Calculated properties

DFT (r2SCAN) gives AgGa2O3(OH) (Pmn21, orthorhombic) a B0 of 137 GPa.
DFT (PBEsol) predicts that indium monosulfide (Pnnm, orthorhombic) (remark: doubtful: it relaxed to a cell whose proportions differ from the given one's by over 8%) has a B0 of 34 GPa.
r2SCAN+rVV10 gives NiV6Te6 (P-62m) a B0 of 74 GPa.
DFT (r2SCAN) gives titanyl sulfate (C2/c, monoclinic) a B0 of 72 GPa.
DFT (r2SCAN) predicts that LaYBi (P4/nmm) has a B0 of 54 GPa.
DFT (r2SCAN) predicts that Mg3IrAl3Si2 (P-62m) has a B0 of 94 GPa.
DFT (r2SCAN) predicts that orthorhombic gadolinium molybdate has a B0 of 43 GPa.
DFT (r2SCAN) predicts that SrAg2Zn9 (R-3m, rhombohedral) has a B0 of 80 GPa.
r2SCAN+rVV10 gives AgC4NH3I (P-1) a B0 of 15 GPa.
r2SCAN+rVV10 predicts that La2OTe2 (Ibam, orthorhombic) has a B0 of 64 GPa.
r2SCANh predicts that AlB2-type ScB2 (P6/mmm) has a B0 of 200 GPa. In the lab, it shows a bulk modulus of 196 GPa (powder, high-pressure X-ray diffraction).
DFT (PBEsol) predicts that Sr2Cd6Sn3 (P-62m, hexagonal) has a B0 of 46 GPa.